DFT results

Formula & Space group & System & Theory & Remark & Result & experiment \\
\hline
monoclinic VLiNa$_2$S$_2$Se$_2$ & P2 & - & r2SCAN+D3(BJ)-ATM & - & maximum phonon frequency at Γ (simulation cell) 508.5 cm⁻¹; energy of mixing ΔE$_{mix}$ (reference states: Li$_3$VS$_2$Se$_2$ and Na$_3$VS$_2$Se$_2$, both in space group Cmm2) -3.594 meV/atom & - \\
orthorhombic Ga$_2$Co$_3$Mn & Cmmm & - & DFT-r2SCAN & - & ΔH$_f$ -0.20 eV/atom & - \\
NbSi$_2$ on InGaAs$_2$ (110) & - & - & DFT-r2SCAN & - & specific interfacial energy 1.50 J m⁻² & - \\
tetragonal TaTiRuO$_6$ & P4$_2$nm & -1.5% (001) biaxial strain & DFT-HSE06 & - & computed bandgap 1.69 eV & - \\
tetragonal Al$_2$SiSe & I-42d & - & r2SCAN+rVV10 & - & density 2.87 g/cc; decomposition energy (negative if stable) 74 meV/atom; cohesive energy 4.11 eV/atom & - \\
monoclinic VAg$_2$LiS$_3$Se & Cm & - & PET-OMAD-S (machine-learned potential) & without LO-TO splitting & ω$_{max}$(Γ) 447 cm⁻¹ & - \\
monoclinic BeZnS$_2$ & Cm & p-type conduction & HSE06 with spin–orbit coupling & - & (S²σ/τ)_max at T = 300 K subject to abs(S) ≥ 100 μV/K 6.1 ×10¹⁰ W/(m K² s) & - \\
tetragonal Pt$_4$FePd$_3$ & P4/mmm & - & LAK & - & magnetic moment per atom 0.74 μB/atom & - \\
trigonal Sn$_7$Au$_{12}$Rb$_2$ & P-3 & - & DFT-r2SCAN & - & atomic volume 23.2 Å^3/atom & - \\
C40 TaGe$_2$ & - & - & DFT-r2SCAN & - & atomic volume 16.0 Å^3/atom & volume = 15.79 Å³/atom (diffraction) \\
tetragonal BeMgS$_2$ & I-42d & - & DFT-r2SCAN & - & bulk-to-shear modulus ratio 2.11; longitudinal elastic wave velocity (v$_l$) 7.46 km s⁻¹; transverse elastic wave velocity v$_t$ 4.02 km s⁻¹; mean sound velocity v$_m$ 4.49 km s⁻¹; Debye temperature (Θ$_D$) 508 K; minimal lattice thermal conductivity (k$_{min}$) 1.2 W/(m K) & - \\
monoclinic C$_{12}$H$_{16}$FeN$_2$O$_8$ & C2/m & - & r2SCAN+rVV10 & - & electron mass in a direction 10° away from the perpendicular to the b–c plane 2.1 m0; b-axis electron effective mass 3.4 m0; conduction-band effective mass at 10° from the c axis 3.8 m0 & - \\